## bassanite (Ca2(SO4)2·H2O) (C2)
r²SCAN results
hole mass (at 19° from the normal to the ab plane): 24 m_e
hole mass (along b): 29 m_e
hole mass (at 19° from a): 33 m_e

## AlB2-type magnesium diboride (P6/mmm)
r²SCANh results
isotropic shear modulus: 128 GPa
isotropic Young's modulus: 301 GPa
isotropic Poisson's ratio: 0.175
elastic constant C11: 439 GPa
elastic constant C12: 59.3 GPa
elastic constant C13: 36.1 GPa
experimental value: shear modulus 115.3 GPa (ceramic, resonant ultrasound spectroscopy), Young's modulus 273.5 GPa (ceramic, resonant ultrasound spectroscopy), Poisson's ratio 0.183 (ceramic, resonant ultrasound spectroscopy)

## orthorhombic Ni3Pt3Zr2 (Pmmm)
r²SCAN results
states at Fermi level with spin-orbit coupling: 0.21 per eV per atom
cohesive energy with spin-orbit coupling: 5.81 eV/atom

## tetragonal Bi2IO4Tb (P4/mmm)
r²SCAN results
elastic constant (C11): 168 GPa
elastic constant (C12): 82.7 GPa
elastic constant (C13): 33.5 GPa
elastic constant (C33): 83.9 GPa
elastic constant (C44): 27.8 GPa
elastic constant (C66): 81.1 GPa

## orthorhombic Cl2Cs6Pt (Pnnm)
r²SCAN+rVV10 results
field gradient Vzz (Cl): -0.16 ×10²¹ V/m²
field gradient's asymmetry (Cl): 0.30
quadrupole coupling size (Cl): 0.324 MHz
highest NQR line (Cl): 0.164 MHz

## LiCaSbCl6 (P-31c)
r²SCAN+rVV10 results
field gradient Vzz (Cl): 11.9 ×10²¹ V/m²
field gradient's asymmetry (Cl): 0.40
quadrupole coupling size (Cl): 23.4 MHz
highest NQR line (Cl): 12.0 MHz

## cubic Br8MgRb6 (Fm-3m)
r²SCAN+rVV10 results
distance to the next valence band: 0.00 eV

## ZnPdNiIn (F-43m)
SOGGA11 results
lowest optical phonon at the zone centre (negative if imaginary): 112.4 cm⁻¹

## AgCoCr4Se8 (F-43m)
r²SCAN results
states at the Fermi level: 0.45 per eV per atom

## Ti2TaMo6 (C2/m), (100) surface, 7.7 Å film
MACE-MPA-0 (machine-learned potential) results
surface energy: 2.9 J/m2

## orthorhombic ordered Ba1.5Ca0.5Ge (Ibam)
r²SCAN results
bulk over shear modulus: 1.69
longitudinal sound speed: 2.99 km/s
transverse sound speed: 1.72 km/s
mean sound speed: 1.91 km/s
Debye temperature: 169 K
minimum lattice thermal conductivity: 0.32 W/(m K)

## trigonal OZr2 (P-31m)
r²SCAN results
net magnetic moment: 0.0 μB/atom